First-principles data

formula & lab value & method & mean atomic volume [Å³/atom] \\
\hline
purple plague (AuAl$_2$) & volume 18.00 Å³/atom (diffraction) & AM05 & 18.1 \\